First-principles data

crystal	space group	functional	volume V at T = 300 K [A^3/atom]	mass density at 300 K [g/cc]	static-lattice bulk modulus [GPa]	bulk modulus of elasticity at 0 K [GPa]	bulk modulus of elasticity at 300 K [GPa]	isobaric heat capacity at 300 K [J/(mol K)]	measured
Sc4C3	I-43d	DFT (r2SCAN)	13.50	3.79	118	115	113	139.3	bulk modulus 157 GPa
marcasite-type ruthenium diarsenide (RuAs2)	-	DFT (r2SCAN)	16.98	8.18	160	158	156	69.0	volume 16.61 Å³/atom (diffraction), density 8.364 g/cm³ (loellingite, 298 K)
Zr$_3$GeO$_8$	I$\bar{4}$2m	DFT (r2SCAN)	11.10	5.91	216	211	208	223	volume 10.91 Å³/atom (diffraction)
ordered Ga$_{1.5}$Al$_{0.5}$O$_3$	R$\bar{3}$	DFT (r2SCAN)	9.46	5.83	239	232	230	90.5	-